## vanadium(IV) oxybromide (Immm)
r2SCAN+U+rVV10 results
incompressibility: 46 GPa

## Ca2AgNi2V2O8(AsO4) (P21/c)
r2SCAN+U results
incompressibility: 102 GPa

## Fe4Co3 (C2/m)
r²SCAN results
incompressibility: 196 GPa

## V2FePtN (P4/mmm)
r²SCAN results
incompressibility: 209 GPa

## Na9Tl3NiCo7W6O32 (P1)
r2SCAN+U results
incompressibility: 54 GPa

## MgZnHg2S4 (Cm)
SevenNet-l3i5 (machine-learned potential) results
incompressibility: 52 GPa

## ScMoB4 (P6/mmm)
r²SCAN results
incompressibility: 252 GPa

## ordered CdSiAs0.5P1.5 (C2)
r²SCAN results
incompressibility: 79 GPa

## RbSrSb (P63/mmc), in the KSrSb lattice
MACE-MPA-0 (machine-learned potential) results
incompressibility: 30 GPa

## Ta2Ni3Al (P63/mmc)
r²SCAN results
incompressibility: 212 GPa

## niobium monophosphide (Pnma)
r²SCAN results
incompressibility: 189 GPa
experiment: NbP (I41md): bulk modulus = 207 GPa (synchrotron XRD in a diamond anvil cell)

## La3Cu2Ag (P4/mmm)
r²SCAN results
incompressibility: 55 GPa

## ZrTaSi2AsS (P4/nmm)
r²SCAN results
incompressibility: 145 GPa

## PdSO4 (C2/c)
r²SCAN results
incompressibility: 26 GPa

## Sr2RhAg (P21/m)
r²SCAN results
incompressibility: 38 GPa

## CaRh2Zn4 (P42/mnm)
r²SCAN results
incompressibility: 102 GPa

## Zn3Al2Te6 (R3)
r2SCAN+rVV10 results
incompressibility: 39 GPa

## Y2SbSe (P4/mmm)
PBEsol results
incompressibility: 74 GPa

## CoPdNi4 (Cmmm)
PBEsol results
incompressibility: 224 GPa

## tetragonal silicon(IV) sulfide (I-42d)
r²SCAN results
incompressibility: 30 GPa

## MgFeNi2C (P4/mmm)
MACE-MPA-0 (machine-learned potential) results
incompressibility: 149 GPa

## Zr3P4 (I-43d)
PBEsol results
incompressibility: 144 GPa

## Hf2Ti3Co2Pd13 (P4/mmm)
r²SCAN results
incompressibility: 195 GPa

## PtCuSb2 (P-3m1)
PBEsol results
incompressibility: 109 GPa

## Al4Se3S (Cm)
PET-OMAD-S+D3(BJ) (machine-learned potential) results
incompressibility: 37 GPa

## Zr3Ge (P42/n)
r²SCAN results
incompressibility: 116 GPa

## VCoRuIr (Pmmm)
r²SCAN results
incompressibility: 272 GPa

## Ca2Ni7P4 (Pmn21)
r²SCAN results
incompressibility: 140 GPa

## CuCrTe2 (Cm)
MACE-MPA-0 (machine-learned potential) results
remark: not the ground state
incompressibility: 61 GPa

## caesium monofluorophosphate (Pnma)
r²SCAN results
incompressibility: 26 GPa

## PbCd12Zn3Se16 (I-43m)
r2SCAN+rVV10 results
incompressibility: 54 GPa

## LaRh3Ge2 (P63/mmc)
r²SCAN results
incompressibility: 130 GPa